First-principles data

HSE06 hybrid DFT run on L12-ordered Ni3Co finished: average volume per atom = 11.1 Å3/atom
r2SCAN meta-GGA run on monoclinic MgP4 [P21/c, no. 14], at a pressure of 10 GPa finished: average volume per atom = 17.4 Å3/atom; vs experimental value: MgP4 (P21/c) at ambient pressure: volume = 19.46 Å³/atom (diffraction)
rev-vdW-DF2 run on monoclinic Sb2SSe2 [C2/m, no. 12] finished: average volume per atom = 26.8 Å3/atom
PET-OMat-S (machine-learned potential) run on rhombohedral Ca3La2 [R-3m, no. 166] finished: average volume per atom = 40.2 Å3/atom
r²SCAN+rVV10 run on In7GaP8 [F-43m] finished: average volume per atom = 24.8 Å3/atom
r2SCAN meta-GGA run on rhombohedral NbMo2Ni [R-3m, no. 166] finished: average volume per atom = 15.2 Å3/atom
GGA-PBEsol run on tetragonal La3ZnIn2 [P4/mmm, no. 123], (001) in-plane biaxial strain of +0.75% finished: average volume per atom = 28.1 Å3/atom
GGA-PBEsol run on trigonal ZnCd2Se3 [P3m1, no. 156] finished: average volume per atom = 26.1 Å3/atom
GGA-PBEsol run on monoclinic SrMg4O5 [C2/m, no. 12] finished: average volume per atom = 11.2 Å3/atom
EAM (force field) run on trigonal Mg2Pd [P-3m1, no. 164] finished: average volume per atom = 19.4 Å3/atom
PET-OMAD-S (machine-learned potential) run on tetragonal Cu4TiTe4 [I-42m, no. 121] finished: average volume per atom = 23.2 Å3/atom
HSE06 hybrid DFT run on tetragonal CdIn2PbAs4 [I-42m, no. 121] finished: average volume per atom = 29.2 Å3/atom
r2SCAN meta-GGA run on cubic MnFe2Ru [F-43m, no. 216] finished: average volume per atom = 12.8 Å3/atom
HSE06 hybrid DFT run on hexagonal Sr2Au2PAs [P-6m2, no. 187] finished: average volume per atom = 24.0 Å3/atom
GGA-PBEsol run on trigonal CdZn2O3 [P3m1, no. 156] finished: average volume per atom = 13.2 Å3/atom
GGA-PBEsol run on orthorhombic InGaAsSb [Pmm2, no. 25] finished: average volume per atom = 28.4 Å3/atom